First-principles data

| crystal | symmetry | functional | mean atomic volume [Å³ per atom] | experiment |
|---|---|---|---|---|
| HP-bismuth(III) oxide | - | r²SCAN+rVV10 | 15.5 | Bi2O3 (P-421c): volume = 16.88 Å³/atom (diffraction) |
| CaPt(CN)2 | C2/m | DFT (r2SCAN) | 17.1 | - |
| TlAgCd2S4 | P-42c | r²SCAN+rVV10 | 25.1 | - |
| YSe2 (yttrium diselenide) | P4/nmm | optB86b-vdW | 22.6 | - |